DFT results

- CdTiO$_{3}$ [Pnma, #62]: r²SCANh (remark: without LO-TO splitting) top optical phonon 799 cm-1; vs lab value: CdTiO3 (R-3): highest zone-centre phonon 694 cm⁻¹ (powder, Raman spectroscopy)
- In$_{2}$O$_{3}$ [C2/m, #12]: r2SCAN energy above hull 87 meV/atom, cohesive energy 4.43 eV/atom, density 6.99 g/cm³; vs lab value: In2O3 (Ia-3): cohesive energy 4.49 eV per atom; In2O3 (cubic bixbyite, Ia-3): density 7.17 g/cm³ (298 K)
- AlN(10-10) (P6$_{3}$mc) covered by CaSb$_{2}$O$_{6}$(11-20) (P-31m): r²SCAN+rVV10 work of separation 2.87 J/m², shortest distance across 1.75 Å, interface dipole 0.840 eV
- LuCuZnAs2 [P2/m]: r2SCAN density 8.02 g/cm³, energy above competing phases 27 meV/atom, cohesive energy 3.83 eV/atom
- K4Na2BiAs [P-6m2]: r²SCAN+rVV10 nearest neighbours (Na–As) 3.17 Å, nearest neighbours (Na–Bi) 3.17 Å, nearest neighbours (K–K) 3.37 Å, nearest neighbours (K–As) 3.50 Å
- Sr$_{3}$Sb$_{2}$O$_{6}$ [R-3, #148]: r2SCAN bulk modulus 72 GPa
- Sr$_{4}$CrTaO$_{8}$ [Cmmm, #65]: r²SCAN+U elastic constant (C11) 245 GPa, elastic constant (C12) 77.7 GPa, elastic constant (C13) 92.6 GPa, elastic constant (C22) 253 GPa, elastic constant (C23) 76.9 GPa, elastic constant (C33) 242 GPa
- T2-MgAl$_{2}$C$_{2}$: r2SCAN electrons per atom (filled shells, Al 3p) 1.7, electrons per atom (filled shells, C 2p) 4.0, band centre from the valence band top (filled shells, C 2p) -2.77 eV
- NaErCl$_{4}$ [P2/c, #13]: r²SCAN+rVV10 (remark: 4f levels left out) energy above hull 3 meV/atom, density 3.51 g/cm³
- Ni$_{8}$AlSi$_{2}$ [Immm, #71]: r2SCAN colour CIELAB (L*) 84, colour CIELAB (a*) -2, colour CIELAB (b*) 12, colour CIELAB (C*) 12
- IrN$_{2}$ [P2$_{1}$/c, #14], (010) in-plane biaxial strain of +1.2%: PBEsol (remark: without LO-TO splitting) top optical phonon 845 cm-1
- Li in contact with InAlP$_{2}$(001): r2SCAN interface energy -2.48 J/m²
- HfPdPtIn [F-43m, #216]: r2SCAN interband ε2 (3 eV) 9.0, interband ε2 (5 eV) 12
- Ca$_{4}$Ag$_{3}$AuPb$_{8}$ [I-42m, #121]: HSE06 density of states within about 0.4 eV of the Fermi level 0.394 states/eV per atom
- La$_{3}$ZnGe$_{3}$ [Imm2, #44]: r2SCAN shear modulus 44.8 GPa, Young's modulus 110 GPa, Poisson ratio 0.23, density 6.52 g/cm³, hydrostatic bulk modulus 68.3 GPa, universal anisotropy index 0.28
- C$_{20}$H$_{36}$BrCuN$_{4}$ [I-4m2, #119]: r²SCAN+rVV10 shifted to the HSE06 gap refractive index at long wavelengths 1.59, electronic permittivity 2.52, refractive index at 589 nm 1.61, birefringence at long wavelengths 0.021, birefringence at 589 nm 0.023, Abbe number 39
- LiBiS$_{2}$ [R-3m, #166]: r2SCAN electron mass (in the ab plane) 0.22 m_e, electron mass (along c) 17 m_e
- Rb3PbPu3S8 [R-3m]: r²SCAN+rVV10 electrons per atom (filled shells, Rb 4p) 6.0, band centre from the Fermi level (filled shells, Rb 4p) -11.27 eV, electrons per atom (filled shells, Pb 6s) 1.9, band centre from the Fermi level (filled shells, Pb 6s) -6.49 eV, electrons per atom (filled shells, Pb 6p) 1.5, electrons per atom (filled shells, Pu 6d) 2.2
- R-3 CrCl3(0001) on P63/mmc LiNbO2(0001): r²SCAN+rVV10 work of separation 0.807 J/m², shortest distance across 2.38 Å, interface dipole 3.54 eV
- BaMnCrO$_{6}$ [P2$_{1}$/c, #14]: r²SCAN+U largest atomic moment 2.56 μB, magnetisation 0.00 T, lead of parallel spins over the best other order -4 meV per magnetic atom
- Y2ScInC [P4/mmm]: r2SCAN reflectance (450 nm) 51 %, reflectance (550 nm) 50 %, reflectance (633 nm) 47 %, reflectance (650 nm) 47 %
- Nd$_{5}$Sb$_{3}$ [P6$_{3}$/mcm, #193]: r2SCAN plasma energy 2.8 eV, root mean square Fermi speed 0.32 ×10⁶ m/s, states of both spins at Fermi level 0.88 per eV per atom, electron phonon coupling lambda 0.43, transport electron phonon coupling 0.48, phonon energy below which half of the transport coupling lies 10 meV
- FeV$_{2}$Se$_{4}$ [Cm, #8]: r²SCAN+U and HSE06 (remark: signs depend on the cell's orientation) piezoelectric stress coefficient (e11) -0.35 C/m², piezoelectric stress coefficient (e12) -0.10 C/m², piezoelectric stress coefficient (e13) -0.09 C/m², piezoelectric stress coefficient (e14) 0.14 C/m², piezoelectric stress coefficient (e15) -0.28 C/m², piezoelectric stress coefficient (e16) -0.34 C/m²
- Zn$_{2}$AuInSn$_{2}$Te$_{8}$ [P-4, #81]: r²SCAN+rVV10 shear modulus 17 GPa, Young's modulus 42 GPa
- CsTlPuCl$_{6}$ [Cc, #9]: r²SCAN+U nearest neighbours (Pu–Cl) 2.59 Å, nearest neighbours (Tl–Cl) 3.20 Å, nearest neighbours (Cs–Cl) 3.58 Å
- amorphous In68Zn32 oxide: r²SCAN+rVV10 (remark: a learned potential made the glass) density 6.583 g/cm³, Young's modulus 107.550 GPa, mean coordination of the cations 5.149, mean bond length 2.115 Å, formation energy -1.710 eV/atom
- Ca$_{2}$CrN$_{2}$ [C2/m, #12]: r2SCAN elastic constant (C44) 42.7 GPa, elastic constant (C55) 56.1 GPa, elastic constant (C66) 40.9 GPa, elastic constant (C15) 13.7 GPa, elastic constant (C25) 0.0 GPa, elastic constant (C35) 11.6 GPa
- FeCo$_{6}$Al$_{5}$ [Cmmm, #65], paired Al-on-Fe and Fe-on-Al antisites, charge: 0: r2SCAN energy to exchange two nearby atoms -0.03 eV
- Pb$_{6}$SiO$_{8}$ [F-43m, #216]: r2SCAN mean electron mass 0.46 m_e
- a-Al$_{0.68}$La$_{0.32}$O$_{1.5}$: r²SCAN+rVV10 (remark: a learned potential made the glass) density 4.37 g/cm³
- hexagonal Tb(OH)$_{3}$ [P6$_{3}$/m, #176]: r2SCAN bulk modulus 84 GPa
- film of PbTiO$_{3}$(100) (P4mm) on ZnTe(110) (F-43m): r²SCAN+rVV10 with HSE06 band edges valence offset (film less substrate) -1.09 eV, conduction offset (film less substrate) -0.27 eV